| Crystal | Space group | System | experiment | Theory | Remark | V/N [Å^3/atom] |
|---|---|---|---|---|---|---|
| Na3InO3 | P21/c, no. 14 | - | - | r²SCAN | - | 14.9 |
| ordered InP0.5As0.5 | P3m1, no. 156 | - | - | PET-MAD-S 1.6 (machine-learned potential) | - | 27.0 |
| GeHfO3 | R3m, no. 160 | - | - | SevenNet-0 (machine-learned potential) | - | 14.3 |
| Li2SrHfF8 | I-4 | - | - | r²SCAN | - | 12.1 |
| Au5NiAs | P4/mmm, no. 123 | - | - | GGA-PBEsol | - | 17.3 |
| AgInGe2O6 | C2/c, no. 15 | - | - | r²SCAN | - | 13.0 |
| TaV6W5 | Immm | - | - | r²SCAN | - | 14.6 |
| TlSiS3 | P-31m, no. 162 | (0001) in-plane biaxial strain of +1% | - | r2SCAN+D4 | - | 23.2 |
| Ta4Pt3 | P6/mmm, no. 191 | - | - | GGA-PBEsol | - | 16.5 |
| UFeSi | Pnma, no. 62 | - | volume 16.23 Å³/atom (diffraction) | r²SCAN | - | 16.6 |
| ordered Ta0.5Nb0.5Mo | Fm-3m, no. 225 | - | - | r²SCAN | - | 16.6 |
| Ba2NdBiO6 | C2/m, no. 12 | - | - | r²SCAN | - | 16.7 |
| Sr2MgAlN3 | Pc, no. 7 | - | - | r²SCAN | - | 14.9 |
| Cu2BeSnS4 | I-4 | - | - | HSE | - | 18.6 |
| PtCo2PdNi4 | Pmmm, no. 47 | -0.5% [100] uniaxial strain | - | EAM (force field) | - | 11.8 |
| Ca2Bi2O7 | Pnma, no. 62 | - | - | r²SCAN | - | 14.1 |
| Ti2TaMoNb2C6 | C2 | - | - | r²SCAN | - | 10.7 |
| ordered HgTe0.5S0.5 | P-4m2, no. 115 | - | - | r2SCAN+rVV10 | - | 30.0 |
| C8H16N2O8S2 | P-1, no. 2 | -0.5% [001] uniaxial strain | unstrained C8H16N2O8S2 (P-1): volume 9.32 Å³/atom (295 K, diffraction) | HSE06+D3 | - | 9.0 |
| potassium tritelluride | Pnma, no. 62 | - | volume 38.32 Å³/atom (diffraction) | r2SCAN+rVV10 | - | 36.8 |
| Sr2PdGa3 | Pmm2, no. 25 | - | - | GGA-PBEsol | doubtful: it relaxed to a cell whose proportions differ from the given one's by over 8% | 24.0 |
| Ba2LaTaO6 | R-3, no. 148 | - | - | r²SCAN | - | 16.2 |
| Ni6AsTe2 | I4mm, no. 107 | - | - | r²SCAN | - | 14.5 |
| Pb3Cd2Se5 | R-3m, no. 166 | - | - | GGA-PBEsol | - | 25.8 |
| AgCuSO4 | I-4 | - | - | r²SCAN | - | 13.3 |
| Cu3SiO4 | C2, no. 5 | - | - | HSE | - | 11.2 |
| NbCo2 | Fd-3m | - | volume 12.95 Å³/atom (diffraction) | r²SCAN | - | 12.4 |
| K3InF7 | Cm | - | - | r²SCAN | - | 17.1 |
| C6H14N4O4S2 | P-1, no. 2 | at a pressure of 2 GPa | C6H14N4O4S2 (P-1) at ambient pressure: volume 10.85 Å³/atom (300 K, diffraction) | PET-OMat-S+D3(BJ) (machine-learned potential) | - | 8.8 |
| SrCuIn5 | P4/nmm, no. 129 | - | - | r²SCAN | - | 25.5 |
| BeMg2Zn2SeTe4 | Cm, no. 8 | - | - | PET-OMat-S+D3(BJ) (machine-learned potential) | - | 27.5 |
| ZnHg3Te4 | Amm2 | - | - | Stillinger-Weber (force field) | - | 32.3 |